Calculated properties

Task: estimate the PET-OMAD-S (machine-learned potential) result for rock salt caesium fluoride (pressurized to 3 GPa) (remark: without LO-TO splitting).
Answer: ω_max(Γ) 150 1/cm
In the lab, CsF (Fm-3m) shows a highest zone-centre phonon of 127 cm⁻¹ (film, far-infrared transmission).

Q: What does DFT-LDA give for RhAl3 (No. 187) (remark: without LO-TO splitting)?
A: The ω_max(Γ) is 352 1/cm.

Q: What does SevenNet-l3i5 (machine-learned potential) give for ZrWN (No. 129) (remark: without LO-TO splitting)?
A: The ω_max(Γ) is 409 1/cm.

Task: estimate the GGA-PBEsol result for Al3PSb2 (No. 119) (remark: without LO-TO splitting).
Answer: ω_max(Γ) 381 1/cm

Q: What does PET-MAD-S 1.6 (machine-learned potential) give for AuCuAl2 (P3m1) (remark: without LO-TO splitting)?
A: The ω_max(Γ) is 348 1/cm.

Task: estimate the GGA-PBEsol result for YScIn2N4 (No. 160) (remark: without LO-TO splitting).
Answer: ω_max(Γ) 589 1/cm

Task: estimate the r²SCAN result for alpha-diplatinum silicide (ε_biax = +3% in the (001) plane) (remark: without LO-TO splitting).
Answer: ω_max(Γ) 329 1/cm

Task: estimate the GGA-PBEsol result for ZrPtGe (No. 216) (-2% uniaxial strain parallel to [110]) (remark: without LO-TO splitting).
Answer: ω_max(Γ) 219 1/cm

Task: estimate the PET-OMat-S (machine-learned potential) result for AuPd2In (No. 156) (remark: without LO-TO splitting).
Answer: ω_max(Γ) 195 1/cm

Q: What does r²SCAN give for Nb2BP2O10(PO4) (P1) (remark: without LO-TO splitting)?
A: The ω_max(Γ) is 1241 1/cm.

Q: What does PET-OMAD-S (machine-learned potential) give for fluorite-type strontium dichloride (pressurized to 1 GPa) (remark: without LO-TO splitting)?
A: The ω_max(Γ) is 186 1/cm.

Q: What does r²SCAN give for Cs2ZrAsF3 (No. 156) (remark: without LO-TO splitting)?
A: The ω_max(Γ) is 518 1/cm.

Q: What does PET-OMAD-S (machine-learned potential) give for SnGeSi4 (I-4m2) (remark: without LO-TO splitting)?
A: The ω_max(Γ) is 458 1/cm.

Task: estimate the GGA-PBEsol result for boron nitride (BN) (No. 216) (ε_biax = +2% in the (110) plane) (remark: without LO-TO splitting).
Answer: ω_max(Γ) 1038 1/cm
Measurements on unstrained BN (zinc blende (cubic), F-43m) find a highest zone-centre phonon of 1056 cm⁻¹ (Raman scattering).

Task: estimate the GGA-PBEsol result for BeTe (F-43m) (+1.5% biaxial strain in the (001) plane) (remark: without LO-TO splitting).
Answer: ω_max(Γ) 461 1/cm
In experiments on BeTe (F-43m), the highest zone-centre phonon is 461 cm⁻¹ (film, Raman scattering).

Q: What does GGA-PBE give for ordered Hf0.75Zr0.25O2 (No. 121) (remark: without LO-TO splitting)?
A: The ω_max(Γ) is 692 1/cm.

Task: estimate the GGA-PBE result for HfNiPb (F-43m) (remark: without LO-TO splitting).
Answer: ω_max(Γ) 204 1/cm

Q: What does GGA-PBEsol give for BaCaHf2O6 (P42mc) (remark: without LO-TO splitting)?
A: The ω_max(Γ) is 782 1/cm.

Q: What does r2SCAN+rVV10 give for Rb2ZrSe3 (No. 63) (remark: without LO-TO splitting)?
A: The ω_max(Γ) is 304 1/cm.

Task: estimate the r²SCAN result for NaCa4(BO3)3 (No. 1) (remark: without LO-TO splitting).
Answer: ω_max(Γ) 1308 1/cm

Q: What does PET-OMAD-S (machine-learned potential) give for BPSe4 (No. 82) (remark: without LO-TO splitting)?
A: The ω_max(Γ) is 604 1/cm.

Task: estimate the r2SCAN+D4 result for Hg(SCN)Cl (No. 62) (remark: without LO-TO splitting).
Answer: ω_max(Γ) 2152 1/cm

Task: estimate the GGA-PBEsol result for zinc(II) selenide (ZnSe) (remark: without LO-TO splitting).
Answer: ω_max(Γ) 210 1/cm
Experimentally, it has a highest zone-centre phonon of 205 cm⁻¹ (zinc blende, powder, 300 K, Raman scattering).

Q: What does PET-OMAD-S (machine-learned potential) give for TiAl (P-3m1) (remark: without LO-TO splitting)?
A: The ω_max(Γ) is 338 1/cm.